HSE06 run on MnPuCl6 (space group C2/m) finished: calculated smallest direct gap = 1.82 eV
HSE06 run on Sr2VF6 (space group P21/c) finished: calculated smallest direct gap = 3.81 eV
HSE06 run on Ba6N3H2Cl (space group P-3m1) finished: calculated smallest direct gap = 1.94 eV, calculated E_g (with SOC) = 1.93 eV
HSE06 run on GeTeSe (space group P1) finished: calculated smallest direct gap = 0.75 eV, calculated E_g (with SOC) = 0.61 eV, calculated smallest direct gap including spin–orbit coupling (SOC) = 0.64 eV
HSE06 run on rock salt GaN finished: calculated smallest direct gap = 4.14 eV; vs experimental value: GaN (wurtzite, P63mc): band gap 3.4 eV (optical)
HSE06 run on K2AtF (space group P4/nmm) finished: calculated smallest direct gap = 4.53 eV, calculated E_g (with SOC) = 3.62 eV, calculated smallest direct gap including spin–orbit coupling (SOC) = 3.64 eV
r²SCAN+rVV10 run on Mg3Ga2Cl8 (space group C2/m) finished: calculated smallest direct gap = 4.33 eV
HSE06 run on Ge5P6 (space group C2/m) finished: calculated smallest direct gap = 0.72 eV, mass density = 3.45 g/cm3, energy relative to the most stable decomposition products = 41 meV per atom
r²SCAN0 run on orthorhombic K3SbS4 finished: calculated smallest direct gap = 4.47 eV
r²SCAN+rVV10 run on NaIn5Br6 (space group C2/m) finished: calculated smallest direct gap = 1.28 eV
HSE06 run on Ba2Y(BO3)2Cl (space group P21/m) finished: calculated smallest direct gap = 5.91 eV, calculated E_g (with SOC) = 5.81 eV
HSE06 run on Rb2PtTeSe (space group Imm2) finished: calculated smallest direct gap = 2.46 eV, calculated E_g (with SOC) = 1.81 eV, calculated smallest direct gap including spin–orbit coupling (SOC) = 2.29 eV
HSE06 run on Fr2AgCmBr6 (space group Fm-3m) finished: calculated smallest direct gap = 4.71 eV, calculated E_g (with SOC) = 3.86 eV
HSE06 run on C10H10Cl6OZr (space group P-1) finished: calculated smallest direct gap = 3.71 eV, calculated E_g (with SOC) = 3.68 eV
HSE06 run on Tl3Bi3PuS8 (space group R-3m) finished: calculated smallest direct gap = 1.17 eV
HSE06 run on TlAg2InO4 (space group P-3m1) finished: calculated smallest direct gap = 1.40 eV, calculated E_g (with SOC) = 0.83 eV, mass density = 8.03 g/cm3, energy relative to the most stable decomposition products = 7 meV per atom
HSE06 run on Ba2SiS4 (space group P21/m) finished: calculated smallest direct gap = 4.16 eV
HSE06 run on Tl2CuSbS4 (space group I-4) finished: calculated smallest direct gap = 1.64 eV, calculated E_g (with SOC) = 1.52 eV, calculated smallest direct gap including spin–orbit coupling (SOC) = 1.59 eV
B3LYP run on rock salt YbTe finished: calculated smallest direct gap = 2.33 eV
HSE06 run on C11H8N2S (space group P21) finished: calculated smallest direct gap = 3.70 eV, calculated E_g (with SOC) = 3.70 eV
r²SCAN+rVV10 run on AgBr7 (space group P-1) finished: calculated smallest direct gap = 1.43 eV
HSE06 run on NaBi(CO3)2 (space group Pmc21) finished: calculated smallest direct gap = 5.51 eV, calculated E_g (with SOC) = 4.48 eV, calculated smallest direct gap including spin–orbit coupling (SOC) = 4.64 eV
an optimally tuned hybrid with spin-orbit coupling run on Tl2Hg3S4 (space group C2/c), on the r2SCAN+rVV10 structure finished: calculated smallest direct gap = 2.35 eV
r2SCAN run on CsTlSn2O3 (space group P213) finished: calculated smallest direct gap = 2.28 eV